First-principles data

DFT (PBEsol) gives InLiMg<sub>4</sub>Sn [P4/mmm] a bulk modulus B<sub>0</sub> of 40 GPa.

DFT (PBEsol) predicts that ordered Na<sub>0.5</sub>Li<sub>0.5</sub>Br [P4/mmm] has a bulk modulus B<sub>0</sub> of 25 GPa.

DFT-LDA predicts that Ge<sub>2</sub>Na [P-3m1] has a bulk modulus B<sub>0</sub> of 37 GPa.

PET-OMAD-S (machine-learned potential) gives MgTe [F-43m] a bulk modulus B<sub>0</sub> of 40 GPa.

DFT (PBE) gives Ni<sub>2</sub>Y [Fd-3m] a bulk modulus B<sub>0</sub> of 118 GPa.

r2SCAN meta-GGA predicts that ordered W<sub>0.25</sub>Mo<sub>0.75</sub>O<sub>2</sub> [P1] has a bulk modulus B<sub>0</sub> of 244 GPa.

r2SCAN meta-GGA predicts that B<sub>2</sub>O<sub>5</sub>Zn<sub>2</sub> [C2/c] has a bulk modulus B<sub>0</sub> of 68 GPa.

r2SCAN meta-GGA predicts that LuMgPb [P-62m] (NM calculation) has a bulk modulus B<sub>0</sub> of 58 GPa.

DFT (PBEsol) gives cubic boron monophosphide (+2.4% uniaxial deformation along [111]) a bulk modulus B<sub>0</sub> of 157 GPa. In the lab, unstrained BP (cubic zinc-blende, F-43m) shows a bulk modulus of 179 GPa (single crystal, 300 K, single-crystal synchrotron XRD in diamond anvil cell).

DFT (PBEsol) gives BiNaSe<sub>2</sub> [R-3m] a bulk modulus B<sub>0</sub> of 38 GPa.

DFT-LDA gives rock-salt potassium iodide a bulk modulus B<sub>0</sub> of 16 GPa. In experiments on it, the bulk modulus is 11.7 GPa (rocksalt, 293 K).

GFN1-xTB (tight binding) predicts that carborundum (SiC) [P6<sub>3</sub>/mmc] has a bulk modulus B<sub>0</sub> of 198 GPa. As measured, SiC (zinc blende (3C, beta), F-43m) has a bulk modulus of 225 GPa (quoted earlier experiment).